{"formula": "SrZn2Sb2 (strontium zinc antimonide)", "sg": "#129", "xc": "r2SCAN+rVV10", "atomic volume [Å3/atom]": 25, "expt.": "SrZn2Sb2 (P-3m1): volume 27.06 Å³/atom (diffraction)"}
{"formula": "amorphous Hf58La34Sr8 oxide", "xc": "r2SCAN+rVV10", "remark": "a learned potential made the glass", "density (d) [g/cm³]": 7.794, "E-modulus [GPa]": 105.397, "average cation coordination": 6.505, "mean nearest-neighbour bond distance [Å]": 2.284, "formation energy relative to the pure elements [eV atom⁻¹]": -3.728}
{"formula": "MnFe2SnN", "sg": "P4/mmm", "xc": "r2SCAN", "Vzz at the Mn nucleus [×10²¹ V/m²]": -2.86, "asymmetry parameter of the electric field gradient at Mn": 0.00, "abs(CQ) for Mn [MHz]": 22.8, "maximum manganese nuclear quadrupole resonance (NQR) frequency [MHz]": 6.85, "Vzz at the Fe nucleus [×10²¹ V/m²]": 3.74, "asymmetry parameter of the electric field gradient at Fe": 0.53}
{"formula": "Rb2AgRhBr6", "sg": "P-3m1", "xc": "r2SCAN+rVV10 with independent particles and HSE06's gap, at 589 nm", "optical birefringence at λ = 589 nm (provided ħω is below the direct bandgap)": 0.032, "refractive index n at 589 nm (below the direct band gap)": 2.15}
{"formula": "CdAs2O6 (cadmium metaarsenate)", "sg": "#162", "xc": "r2SCAN", "highest polar LO phonon frequency [cm-1]": 773}
{"formula": "CuZn2AlTe4 (copper zinc aluminum telluride)", "sg": "#121", "xc": "strained cells' levels (r2SCAN, without spin-orbit coupling)", "valence-band deformation potential [eV]": 1.5}
{"formula": "Pd2Cu7Sn3", "sg": "P3m1", "xc": "PBEsol", "theoretical density [g/cm³]": 9.773, "mean NN distance [Å]": 2.612, "lattice parameter along the a axis [Å]": 4.316, "c-axis lattice parameter [Å]": 10.68, "average nearest-neighbor distance at the 14-coordinate Pd site [Å]": 2.836}
{"formula": "Ni2MnGa intermetallic", "sg": "#139", "xc": "r2SCAN", "max. phonon frequency [cm-1]": 289, "DOS-weighted average phonon frequency ωav [cm-1]": 192, "Debye temperature from the first moment of the phonon density of states [K]": 368, "maximum phonon gap width Δω_max [cm-1]": 0, "E_ZPE [meV per atom]": 35.6, "specific heat cv at 298 K [J/g·K]": 0.382}
{"formula": "Mg3Cu3Ga8", "sg": "Immm", "xc": "r2SCAN", "shear elastic modulus [GPa]": 37, "E-modulus [GPa]": 95}
{"formula": "4H-silicon carbide", "sg": "#186", "case": "pair made of a C-on-Si antisite and a C-on-Si antisite", "xc": "r2SCAN", "binding energy of the complex ((C_Si–C_Si)^{0} from C_Si^{0} + C_Si^{0}, energy cost of separating the pair) [eV]": -0.06}
{"formula": "Bi2TeI", "sg": "#166", "case": "ε_biax = -1.6% in the (0001) plane", "xc": "LDA", "strain-induced change in total energy [meV per atom]": 2.952, "avg. in-plane stress (+ = tension) [GPa]": -0.864}
{"formula": "C15 YPt2(110) surface", "case": "terminated by a half-occupied layer of Pt over YPt", "xc": "r2SCAN", "surface energy per unit area [J/m^2]": 1.5}